## NiC2N4H2 (Pnnm)
r2SCAN+rVV10 results
computed smallest direct band-gap energy Eg,dir: 2.72 eV

## Sr2CrRuO6 (P4/mmm, No. 123)
r²SCAN results
net spin moment: 0.0 μB/atom

## Li4SrSb2 (R-3m, No. 166)
HSE results
computed bandgap energy: 1.2 eV

## TlLuSe2 (R-3m, No. 166)
r2SCAN+rVV10 results
net spin moment: 0.0 μB/atom

## Ca5Sb3As (P6_3/mcm, No. 193)
r²SCAN results
average volume per atom: 29 Å3/atom

## AlN
MEAM (force field) results
average volume per atom: 10 Å3/atom
measured: volume 10.43 Å³/atom (diffraction)

## CuZnSn3P5 (C2)
HSE results
computed smallest direct band-gap energy Eg,dir: 0.99 eV
computed band-gap energy (incl. SOC): 0.98 eV

## 2H-SiC, strained +2.25% in shear between [0001] and [11-20]
GW (G0W0 from PBE) results
computed minimum direct band gap: 4.998 eV
measured: unstrained SiC (cubic, F-43m): smallest direct gap 6.0 eV (300 K)

## LaPt2BeSi (I4mm, No. 107)
r²SCAN results
enthalpy of formation: -1.0 eV/atom

## Ac2CrH6 (Fm-3m)
r²SCAN results
average volume per atom: 13 Å3/atom

## LuThS2 (R-3m, No. 166)
PBEsol with the coupling to phonons results
Sommerfeld constant γ: 6.35 mJ/(mol K²)

## Rb2(OH)2·H2O (P1, No. 1)
r2SCAN+rVV10 results
enthalpy of formation: -1.4 eV/atom

## TiMnP (P-62m, No. 189), spin-paired calculation
r²SCAN results
D_calc: 6.03 g/cm³
cohesive energy: 4.70 eV/atom
DOS at EF: 0.72 per eV per atom

## Rb2CuF5 (P4/mmm, No. 123)
HSE results
net spin moment: 0.0 μB/atom

## Ruddlesden-Popper SrGd2Al2O7
r²SCAN results
computed bandgap energy: 3.9 eV

## TiO(OH) (R3m, No. 160)
r²SCAN results
highest magnetic moment on any atom: 0.67 μ_B
Js: 0.31 T
absolute value of the spin polarization at EF: 100 %
min(E_non-FM) − EFM: 5 meV per magnetic atom

## CsCuO (Cmcm, No. 63)
r2SCAN+rVV10 results
remark: without LO-TO splitting
ω_max(Γ): 633 1/cm

## RbLiSiP2 (Cmme)
r2SCAN+rVV10 results
computed smallest direct band-gap energy Eg,dir: 2.06 eV

## K2Ce(BO3)2 (R-3m, No. 166)
HSE results
computed smallest direct band-gap energy Eg,dir: 3.16 eV

## GaSb, free-standing 2D crystal, bilayer, parallel stacking, Sb over Sb
DFT-LDA results
mean density of states in a window of roughly ±0.2 eV centred on EF: 0.401 states/eV per atom
interlayer binding energy Eb of the two sheets: 0.239 J/m2

## perovskite MgCNi3
GGA-PBEsol results
mean density of states in a window of roughly ±0.2 eV centred on EF: 0.865 states/eV per atom
modulus of rigidity (Hill average): 63.82 GPa
aggregate Young's modulus Y (VRH): 172.4 GPa
elastic stiffness constant C11: 353.9 GPa
elastic stiffness constant C12: 112.1 GPa
elastic stiffness constant C44: 40.39 GPa

## Mg2Sn5 (I-4m2)
r²SCAN results
net spin moment: 0.0 μB/atom

## PbGePo2 (R3m, No. 160)
r2SCAN+rVV10 results
D_calc: 8.86 g/cm³
energy above the lowest-energy combination of other phases: 79 meV/atom
cohesive energy: 3.11 eV/atom

## Pt5Cu4As (P-1, No. 2)
r²SCAN results
D_calc: 15.71 g/cm³
cohesive energy: 4.86 eV/atom
DOS at EF: 0.381 per eV per atom

## Ba2NCl (R-3m, No. 166)
HSE results
computed bandgap energy: 1.9 eV

## ScNbNi2Sn2 (R3m, No. 160)
r²SCAN results
incompressibility: 129 GPa

## Hf6CoBi2 (P-62m, No. 189)
PET-OMAD, Reuss's bound at 300 K (on a structure that the potential relaxed and DFT didn't) results
Reuss bulk modulus at room temperature from a machine-learning interatomic potential: 88 GPa

## Sn2S3Se (P3m1, No. 156)
PBE+D3(BJ) results
average volume per atom: 23 Å3/atom

## HfTiCo4Si2 (P4/mmm, No. 123)
r²SCAN results
D_calc: 8.73 g/cm³
energy above the lowest-energy combination of other phases: 43 meV/atom
cohesive energy: 5.53 eV/atom
DOS at EF: 0.18 per eV per atom

## Tb3CuGeO7 (P63)
r2SCANh results
average volume per atom: 12 Å3/atom

## CaMn2Si2 (I4/mmm, No. 139)
GGA-PBE results
net spin moment: 0.0 μB/atom

## Mn2FeCo2 (I4/mmm, No. 139)
r²SCAN results
highest magnetic moment on any atom: 3.37 μ_B
Js: 0.00 T
absolute value of the spin polarization at EF: 0.0 %
min(E_non-FM) − EFM: -92.1 meV per magnetic atom